Calculated properties

## orthorhombic intermetallic La₂Ag₂Au [Amm2, No. 38]
r2SCAN meta-GGA results
mean Bader charge (La): 1.45 e
mean Bader charge (Ag): -0.85 e
mean Bader charge (Au): -1.19 e

## Ti6InSb [Pm-3]
GGA-PBEsol results
volume: 17 Å³ per atom

## Co7Sn [Fm-3m], +2.4% uniaxial strain along [110]
GGA-PBEsol results
calculated band gap: 0.0 eV

## monoclinic Ba₂LuAg₅S₆ (barium lutetium silver sulfide) [C2/m, No. 12]
r2SCAN meta-GGA results
mean electron mass: 0.52 electron masses

## La3TlC [Pm-3m], (100) surface, ending in LaTl over La2C
r2SCAN meta-GGA results
work function: 2.8 eV

## amorphous Ge₄₉Te₂₉Se₁₄Si₈
r2SCAN+rVV10 results
remark: a learned potential made the glass
density: 5.054 g/cm³
Young's modulus: 36.929 GPa
mean coordination: 3.160
mean bond length: 2.552 Å
formation energy: 0.021 eV/atom

## spinel In₂CdS₄, on the r2SCAN structure
QSGW with the vertex results
calculated band gap: 2.5 eV
measured: band gap = 2.28 eV (300 K, indirect, absorption)

## monoclinic Ca₃Hf₂NbN₆ (calcium hafnium niobium nitride) [C2/m, No. 12]
r2SCAN meta-GGA results
calculated band gap: 0.0 eV

## trigonal Sc₂C (scandium carbide) [P3̄m1, No. 164], at 8 GPa
GGA-PBEsol results
density of states within about 0.2 eV of the Fermi level: 0.847 states/eV per atom
mean Fermi velocity: 2.049 10⁵ m/s

## calciotantite (Ta₄CaO₁₁)
r2SCAN meta-GGA results
nearest neighbours (Ta–O): 1.96 Å
nearest neighbours (Ca–O): 2.46 Å

## cubic Ra₂NaO₆Br [Fm3̄m, No. 225], -1.5% biaxial strain in the (001) plane
HSE06 hybrid DFT results
lowest optical phonon at the zone centre (negative if imaginary): 90.13 cm⁻¹

## trigonal Rb₃Be₂PaO₆ (rubidium beryllium protactinium oxide) [P3̄m1, No. 164]
r2SCAN meta-GGA results
volume: 17 Å³ per atom

## trigonal InTiTaO₆ (indium titanium tantalum oxide) [P3̄1c, No. 163]
r2SCAN shifted to the HSE06 gap results
refractive index at long wavelengths: 2.16
electronic permittivity: 4.69
refractive index at 589 nm: 2.23
birefringence at long wavelengths: 0.146
birefringence at 589 nm: 0.157
Abbe number: 26

## orthorhombic MoO₃ (molybdenum oxide) [Cmcm, No. 63], -2% uniaxial strain along [100]
GW (G₀W₀@r2SCAN) results
calculated smallest direct gap: 1.619 eV
measured: MoO3 (orthorhombic alpha-MoO3, Pnma): smallest direct gap = 3.2 eV (nanostructure, diffuse reflectance spectroscopy)

## V6Ga2C [I4/mmm]
r2SCAN meta-GGA results
nearest neighbours (V–C): 1.98 Å
nearest neighbours (V–Ga): 2.68 Å

## V2Ir3Zn [P4/mmm]
r2SCAN meta-GGA results
net moment: 0.0 μB per atom

## trigonal BaPdPt₂Si₂ (barium palladium platinum silicide) [P3̄m1, No. 164]
r2SCAN meta-GGA results
bulk modulus: 109 GPa

## MoP(101̄1) [P6̄m2] on a TiN(100) [Fm3̄m] substrate, coincidence cell 2
r2SCAN+rVV10 results
work of separation: 2.55 J/m²
shortest distance across: 2.16 Å
contact potential: 1.75 eV

## trigonal MoW₃Se₆S₂ [P3m1, No. 156], at 600 K
r2SCAN+rVV10 results
lattice thermal conductivity within one 100 nm grain (a): 18 W/(m K)
lattice thermal conductivity within one 100 nm grain (b): 18 W/(m K)
lattice thermal conductivity within one 100 nm grain (c): 0.28 W/(m K)

## TiN(100) [Fm3̄m] on a CaPdF₆(011̄2) [R3̄] substrate
r2SCAN+rVV10 results
remark: this method failed a lab check: work of separation
work of separation: 3.73 J/m²

## 1L MoSSe (Se side down) supported on TaN(100)
r2SCAN+rVV10 with HSE06 band edges results
remark: this method failed a lab check: a barrier's change between two contacts, against spectra
electron barrier: 0.453 eV
hole barrier: 1.494 eV

## orthorhombic intermetallic Y₂Ir [Pnma, No. 62]
r2SCAN meta-GGA results
absorption of a small sphere in water (400 to 700 nm): 16 μm²/μm³
absorption of a small sphere in water (700 to 1350 nm): 5.9 μm²/μm³

## Nb2TiMo4 [R3m]
GGA-PBEsol results
elastic constant C33: 308.0 GPa
elastic constant C44: 103.6 GPa
Poisson's ratio (Hill average): 0.345
longitudinal speed of sound in a polycrystal: 5.960 km/s
transverse speed of sound in a polycrystal: 2.901 km/s
elastic Debye temperature: 386.2 K

## orthorhombic Zr₃CoGe₂ (zirconium cobalt germanide) [Pnma, No. 62]
r2SCAN meta-GGA results
states at the Fermi level: 0.53 per eV per atom

## hexagonal Sr₃Ba₃Sb₂P₄ [P6̄2m, No. 189]
r2SCAN+rVV10 results
quadrupole coupling size (Sr): 15.4 MHz
highest NQR line (Sr): 2.56 MHz
field gradient Vzz (Sb): 43.6 ×10²¹ V/m²
field gradient's asymmetry (Sb): 0.00
quadrupole coupling size (Sb): 573 MHz
highest NQR line (Sb): 172 MHz

## tetragonal intermetallic Y₃Au₂Ag [P4/mmm, No. 123], neutral Y vacancy (14-fold site), 24-atom cell, from the pure elements
r2SCAN meta-GGA results
defect formation energy: 2.4 eV

## monoclinic Cr₃AlCa₆Si₆O₂₄ [C2/c, No. 15]
r2SCAN+U results
energy of formation: -3.2 eV per atom

## tetragonal In₂CO [I4̄2d, No. 122]
MACE-MPA-0 (machine-learned potential) results
lowest optical phonon at the zone centre (negative if imaginary): 88.31 cm⁻¹

## rhombohedral CsTlBr₂ (cesium thallium bromide) [R3̄m, No. 166]
r2SCAN+rVV10 results
mean electron mass: 0.48 electron masses

## tetragonal Th₃Ge₂ (thorium germanide) [P4/mbm, No. 127]
r2SCAN meta-GGA results
states at the Fermi level per eV per atom of its element (Th 6d): 0.92
states at the Fermi level per eV per atom of its element (Th 5f): 0.25
states at the Fermi level per eV per atom of its element (Ge 4s): 0.017
states at the Fermi level per eV per atom of its element (Ge 4p): 0.14

## amorphous S₆₃Sb₃₇
r2SCAN+rVV10 results
remark: a learned potential made the glass; its conductivities tend to be high
Cahill-Pohl minimum thermal conductivity at 300 K: 0.34 W/(m K)
Cahill-Pohl minimum thermal conductivity at high temperature: 0.34 W/(m K)
longitudinal speed of sound: 2.67 km/s
transverse speed of sound: 1.44 km/s

## monoclinic AsSeS [P2₁, No. 4]
r2SCAN+rVV10 results
shear modulus: 5.0 GPa
Young's modulus: 13.4 GPa
Poisson ratio: 0.33
density: 3.85 g/cm³
hydrostatic bulk modulus: 12.5 GPa
universal anisotropy index: 1.3